Calculated properties

* Ba3HfZr2O9 (space group P-3m1, #164): r2SCAN shifted to the HSE06 gap refractive index at long wavelengths 2.03, electronic permittivity 4.11, refractive index at 589 nm 2.07, birefringence at long wavelengths 0.000, birefringence at 589 nm 0.000, Abbe number 38
* beta-Sr2CrO4: r2SCAN+U shifted to the HSE06 gap refractive index at long wavelengths 1.90, electronic permittivity 3.61, refractive index at 589 nm 1.94, birefringence at long wavelengths 0.012, birefringence at 589 nm 0.011, Abbe number 29
* Mn2Ge3O8 (space group C2/m, #12): r2SCAN+U shifted to the HSE06 gap refractive index at long wavelengths 1.88, electronic permittivity 3.53, refractive index at 589 nm 1.90, birefringence at long wavelengths 0.027, birefringence at 589 nm 0.027, Abbe number 46
* Ra2SrS3 (space group P-3m1, #164): r2SCAN+rVV10 shifted to the HSE06 gap refractive index at long wavelengths 2.09, electronic permittivity 4.36, refractive index at 589 nm 2.17, birefringence at long wavelengths 0.008, birefringence at 589 nm 0.012, Abbe number 16
* Li5AmO5 (space group C2/m, #12): r2SCAN shifted to the HSE06 gap refractive index at long wavelengths 1.90, electronic permittivity 3.62, refractive index at 589 nm 1.95, birefringence at long wavelengths 0.049, birefringence at 589 nm 0.054, Abbe number 24
* Ca2MgP2 (space group Cmc21, #36): r2SCAN shifted to the HSE06 gap refractive index at long wavelengths 2.66, electronic permittivity 7.06, refractive index at 589 nm 2.97, birefringence at long wavelengths 0.014, birefringence at 589 nm 0.023, onset of direct absorption at 1 per μm 2.42 eV
* β-GaS: r2SCAN+rVV10 shifted to the HSE06 gap refractive index at long wavelengths 2.48, electronic permittivity 6.17, refractive index at 589 nm 2.62, birefringence at long wavelengths 0.049, birefringence at 589 nm 0.024, onset of direct absorption at 1 per μm 2.94 eV [expt.: refractive index = 2.715 (at 633 nm), electronic permittivity = 6.54 (beta, hexagonal layered, single crystal, in the basal plane, 300 K, refractive index dispersion from transmission and reflection)]
* Cs3Pb2CdCl9 (space group P-3m1, #164): r2SCAN shifted to the HSE06 gap with spin–orbit coupling refractive index at long wavelengths 1.90, electronic permittivity 3.61, refractive index at 589 nm 1.99, birefringence at long wavelengths 0.002, birefringence at 589 nm 0.004, Abbe number 12
* HfMoO4 (space group I41/amd, #141): r2SCAN+U shifted to the HSE06 gap refractive index at long wavelengths 2.40, electronic permittivity 5.74, refractive index at 589 nm 2.48, birefringence at long wavelengths 0.013, birefringence at 589 nm 0.017, Abbe number 24
* SrCoZr2N4 (space group Cmcm): r2SCAN shifted to the HSE06 gap refractive index at long wavelengths 3.50, electronic permittivity 12.3, refractive index at 589 nm 2.88, birefringence at long wavelengths 0.569, birefringence at 589 nm 1.047, onset of direct absorption at 1 per μm 1.33 eV
* Sr4CaCr2O6S2 (space group P-4m2): r2SCAN shifted to the HSE06 gap refractive index at long wavelengths 2.01, electronic permittivity 4.04, refractive index at 589 nm 2.06, birefringence at long wavelengths 0.031, birefringence at 589 nm 0.028, Abbe number 25
* SrZn3Ti4O12 (space group Im-3, #204): r2SCAN shifted to the HSE06 gap refractive index at long wavelengths 2.34, electronic permittivity 5.47, refractive index at 589 nm 2.44, Abbe number 17, onset of direct absorption at 1 per μm 3.75 eV, calculated onset above band gap 0.20 eV
* CsGaGeO4 (space group P63): r2SCAN shifted to the HSE06 gap refractive index at long wavelengths 1.66, electronic permittivity 2.77, refractive index at 589 nm 1.68, birefringence at long wavelengths 0.017, birefringence at 589 nm 0.017, Abbe number 49
* HoWO4Br (space group P-1, #2): r2SCAN shifted to the HSE06 gap refractive index at long wavelengths 1.96, electronic permittivity 3.83, refractive index at 589 nm 2.00, birefringence at long wavelengths 0.101, birefringence at 589 nm 0.110, Abbe number 31
* Cs3Cu3As2 (space group R-3m, #166): r2SCAN+rVV10 shifted to the HSE06 gap refractive index at long wavelengths 2.58, electronic permittivity 6.63, refractive index at 589 nm 3.09, birefringence at long wavelengths 0.094, birefringence at 589 nm 0.189, onset of direct absorption at 1 per μm 2.08 eV
* CuUCl6 (space group C2/m, #12): r2SCAN+rVV10 shifted to the HSE06 gap refractive index at long wavelengths 2.29, electronic permittivity 5.25, refractive index at 589 nm 2.96, birefringence at long wavelengths 0.550, birefringence at 589 nm 2.228, onset of direct absorption at 1 per μm 1.76 eV